DFT results

ScHfZr2 (space group R3m) by r²SCAN → average volume per atom 23.5 Å³ per atom
Cd1 Hg2 Se5 Zn2 (space group I-4m2), on the lattice of MgHg2Zn2Se5 by r²SCAN → calculated electronic band gap 0.50 eV
Mg4InGa2 (space group P1) by r²SCAN → electron occupation of the 4p subshell per gallium atom 3.0, band center ε_4p − E<sub>F</sub> of occupied Ga states -2.76 eV
Br1 Cl1 Cu1 (space group P2<sub>1</sub>/m), on the lattice of AgBrCl by r2SCAN+D3(BJ) → min. optical phonon freq. at Γ (imag. as negative) 35.85 cm-1
Rh2 Se1 (space group Cmcm) by r2SCAN+rVV10 → main component V<sub>zz</sub> of the EFG tensor at Se -11.7 ×10²¹ V/m², Se-site field-gradient asymmetry parameter 0.24
MgZn2-type Li<sub>2</sub>Ca by r²SCAN → enthalpy of formation -0.02 eV per atom; vs experiment: formation enthalpy -8.099 kJ/mol, or -0.02798 eV/atom (solution calorimetry in liquid Al)
Nb2 O8 Ti1 V1 (space group Cmmm) by CHGNet 0.3.0 (machine-learned potential) → average volume per atom 11.6 Å³ per atom
Nb1 Pd2 (space group Immm) by r²SCAN → a-axis plasma energy 7.1 eV, b-axis plasma energy 6.1 eV, ħω_p,c 4.5 eV
Co4 Fe1 Mn3 (space group P4/mmm) by r²SCAN → enthalpy of formation -0.16 eV per atom
Rb2Mn2C12O12·2H2O (space group P21/c) by r2SCAN+rVV10 → electron DOS effective mass 15 m0, 300 K effective density of conduction-band states N<sub>C</sub> 1.5e+21 cm⁻³, spacing of the two lowest conduction bands in the spin channel of the CBM 0.00 eV, density of states effective mass of holes 20 m0, effective density of states in the valence band at 300 K 2.2e+21 cm⁻³, energy separation to the next valence band of the same spin 0.00 eV
titanite-type CaGe<sub>2</sub>O<sub>5</sub> (space group C2/c), Vac<sub>Ca</sub> migration, ion charge: 2, path: the easiest that leads in all three directions by r2SCAN on a learned potential's paths → E<sub>m</sub> (3D) 3.63 eV
P1 Pt1 Sc1 (space group Pnma) by r²SCAN → average Bader charge of Sc 1.64 e, average Bader charge of Pt -0.81 e, average Bader charge of P -0.82 e